r²SCAN+D3(BJ) predicts that 2H-NbS₂ [P6₃/mmc] (+6.75% shear deformation between [1-100] and [0001]) has a lowest optical phonon at the zone centre (negative if imaginary) of 21.88 cm⁻¹. r2SCAN gives SrCa₂MoO₆ [P2₁/c] a hole mass (at 3° from the normal to the ab plane) of 3.0 m_e, a hole mass (along b) of 7.7 m_e and a hole mass (at 3° from a) of 9.2 m_e. r²SCAN+SOC predicts that electrons as charge carriers in BiSc₃(BO₃)₄ [R32] has a Seebeck coefficient at 600 K (doping 1e+18 per cm³) of -742 μV/K, a Seebeck coefficient at 600 K (doping 1e+19 per cm³) of -544 μV/K, a Seebeck coefficient at 600 K (doping 1e+20 per cm³) of -347 μV/K and a Seebeck coefficient at 600 K (doping 1e+21 per cm³) of -158 μV/K. r2SCAN gives HgZnS₂ [Pna2₁] a bulk modulus of 68 GPa. r²SCAN and r²SCAN+rVV10 predicts that C₃H₅N₅O₃Zn [Cc] has an electronic permittivity of 2.79, an ionic permittivity of 2.36, a refractive index of 1.67, a birefringence of 0.235, a reflectance below the gap of 0.063 and an electronic polarisability of 14.3 Å³ per formula unit. r2SCAN gives Na₃AlCr₂Se₆ [C2/m] an effective density of valence states at 300 K of 5.1e+19 per cm³, a distance to the next valence band of its spin of 0.00 eV and a distance to the valence top of the other spin of 0.09 eV. HSE06 gives CuInGeS₄ [I-4] a theoretical band gap of 2.41 eV. r²SCAN+rVV10 gives amorphous Nb₂O₅-doped HfO₂ (19.8 mol% Nb₂O₅) (remark: a learned potential made the glass; this method failed its lab check; its conductivities tend to be low) a Allen-Feldman thermal conductivity (600 K) of 0.971 W/(m K). r2SCAN gives calcite-type AlBO₃ [R-3c] (calculated at 600 K) a cubic forces at classical thermal displacements percent of harmonic of 16, a four phonon percent of heat carrying phonons scattering of 7 and a tunnelling percent of conductivity of 5. PBEsol gives Cr₂Pt₂N [P6₃/mmc] a shear modulus of 120 GPa and a Young's modulus of 318 GPa. r2SCAN predicts that LaAg₁₂ [I4/mmm] has a unscreened plasma energy of free electrons of 4.32 eV, a least unscreened plasma energy over polarisations of 3.48 eV, a lowest plasmon of 7.70 eV, a plasmonic quality −ε1/ε2 at 633 nm of 1.4, a sunlight absorbed by an opaque piece of 23 % and a daylight through a 10 nm film of 36 %. r2SCAN predicts that Cr₆AlGe [Pm-3] has a theoretical band gap of 0.00 eV. r²SCAN+rVV10 gives BaAg₂OsCl₈ [P-1] a mean electron mass of 13.00 electron masses. r2SCAN predicts that Ni_{Pd} in TiPd₂ [I4/mmm] (1 in every 18 substituted) has a density of states within about 0.4 eV of the Fermi level of 0.611 states/eV per atom. r²SCAN+rVV10 gives Cs₂NaRuCl₆ [P-3m1] a mean electron mass of 12.00 electron masses. r2SCAN predicts that La₂Pd₄InSi₃ [P-4m2] has a width of hyperbolic range of 0.00 eV and a mean interband ε2 from 800 to 2500 nm of 30. r²SCAN shifted to the HSE06 gap gives orthorhombic AgAlO₂ a theoretical onset above band gap of 0.50 eV, an onset of direct absorption at 10 per μm of 5.05 eV, a direct absorption at 589 nm of 0.00 per μm and an efficiency of an ideal solar cell 0.5 μm thick by direct absorption of 5.7 %. r²SCAN+rVV10 with HSE06 band edges gives N_{Te} in Hg₂ZnTe₃ [Cc] (Wyckoff site 4a, x = 0.12, y = 0.43, z = 0.36) a transition level above valence band (0/-1) of 0.01 eV and a transition level below conduction band (0/-1) of 0.65 eV. r²SCAN with HSE06 band edges gives N_{O} in LuBi(BO₃)₂ [R-3] (remark: further charges may be stable) an emission width at 300 K (electron capture at charge 0) of 0.72 eV. r2SCAN gives AlTaO₄ [I4₁/a] (calculated at 300 K) a lattice thermal conductivity (a) of 9.4 W/(m K), a lattice thermal conductivity (b) of 9.4 W/(m K) and a lattice thermal conductivity (c) of 7.3 W/(m K). Experimentally, AlTaO4 (C2/m) has a thermal conductivity of 3.9 W/(m K) (polycrystal, 94.5% dense, 298 K, laser flash with DSC heat capacity). r2SCAN gives Tm5Ir19P12 [P-62m] a density of 14.94 g/cm³, an energy above competing phases of 2 meV/atom and a states at Fermi level of 0.35 per eV per atom. r2SCAN predicts that TiPt4Zn2Ga [P4/mmm] has a mean Bader charge (Ti) of 1.63 e, a mean Bader charge (Pt) of -0.92 e, a mean Bader charge (Zn) of 0.59 e and a mean Bader charge (Ga) of 0.86 e. r²SCAN+D3 gives cubic BAs [F-43m] an elastic constant C33 of 295 GPa, an elastic constant C44 of 161 GPa and an elastic constant C66 of 161 GPa. When it is measured, the C44 is 149 GPa (cubic, single crystal, 298 K). r2SCAN gives Pd7Bi [Fm-3m] a field gradient Vzz (Bi) of 0.00 ×10²¹ V/m². r²SCAN+rVV10 gives LaIr4Sn3Sb9 [R3] a shear modulus of 66 GPa and a Young's modulus of 165 GPa. r2SCAN predicts that PdZrF₆ [R-3] has a shear modulus of 16 GPa and a Young's modulus of 33 GPa. r2SCAN predicts that La₂YbRhO₆ [P2₁/c] has a site moments (Yb) of 0.86 μB and a site moments (Rh) of 0.05 μB. r2SCAN gives the (101) facet of HoTi₂Ga₄ [I4/mmm] (top layer 2 Ga, then Ti) (remark: 4f moments left out) a moment within spheres of topmost atoms (Ti) of 0.98 μB. r2SCAN predicts that the (110) facet of Mg₃Mo₂Al₁₈ [Fd-3m] (top layer Al (out of Mg₂MoAl₄), then 3 Al) has a work function of 4.74 eV. r2SCAN gives Pd9In2Bi [P4/mmm] a field gradient Vzz (Bi) of 4.34 ×10²¹ V/m², a field gradient's asymmetry (Bi) of 0.00, a quadrupole coupling size (Bi) of 44.3 MHz and a highest NQR line (Bi) of 7.38 MHz. r2SCAN gives TlI-type AgCl [Cmcm] an electron mass (along a) of 0.25 m_e, an electron mass (along c) of 0.26 m_e and an electron mass (along b) of 0.38 m_e. In experiments on AgCl (Fm-3m), the electron mass is 0.431 m_e (polaron mass, low temperature, cyclotron resonance) and the electron mass is 0.43 m_e (polaron). rVV10 predicts that bismuthinite (Bi₂S₃) [Pnma] (uniaxial strain ∥ [001]: -2.4%, transverse dimensions constant) (remark: without LO-TO splitting) has a top optical phonon of 281 cm⁻¹.